crystal & space group & case & functional & remark & result \\
\hline
cotunnite HfO2 & Pnma & O vacancy, site 4c at 0.48 0.25 0.84 & r2SCAN with HSE06 band edges & further charges may be stable & emission width at 300 K (hole capture at charge +1) 0.63 eV \\
As2 La6 S1 Te3 & C2/m & - & r2SCAN+rVV10 & - & elastic constant (C11) 154 GPa; elastic constant (C12) 21.0 GPa; elastic constant (C13) 28.2 GPa; elastic constant (C22) 115 GPa; elastic constant (C23) 65.7 GPa; elastic constant (C33) 107 GPa \\
Hf1 Nb3 S1 Te1 & P4mm & - & r2SCAN & - & bulk modulus 90 GPa \\
ordered Zr$_{0.5}$Ti$_{0.5}$Au$_{3}$ & C2/m & - & r2SCAN & metallic, and in good metals electrons carry most of the heat & bulk over shear modulus 4.00; longitudinal sound speed 3.67 km/s; transverse sound speed 1.59 km/s; mean sound speed 1.80 km/s; Debye temperature 205 K; minimum lattice thermal conductivity 0.56 W/(m K) \\
Ba2Ni2Sb2N & C2/m & - & r2SCAN & - & nearest neighbours (Ni–N) 1.76 Å; nearest neighbours (Ni–Sb) 2.56 Å; nearest neighbours (Ba–N) 2.88 Å \\
Fe1 S6 Ta3 & P6$_{3}$22 & - & r2SCAN & - & plasma frequency 2.26 eV; rms Fermi velocity 3.33 ×10⁵ m/s; resistivity times mean free path 33.5 ×10⁻¹⁶ Ω m²; lowest plasma frequency 0.96 eV; highest plasma frequency 2.69 eV; resistivity times mean free path along best axis 23.9 ×10⁻¹⁶ Ω m² \\
Br2 H2 O2 Pb1 Sr1 & Cm & (010) surface plane, 4.0 Å film & sX-LDA & - & surface ionization energy 6.46 eV \\
Ca5(PO4)3F & P63/m & pH: 7 & a Pourbaix diagram (r2SCAN, with tabulated energies of ions and oxides) & - & driving force to decompose in water at pH 7 and 1.23 V 0.05 eV per atom; share of its atoms other than O and H that dissolve or leave as gas at pH 7 and 1.23 V 100 %; volume of the solids with oxygen that it turns into at pH 7 and 1.23 V, over its own 0.0 \\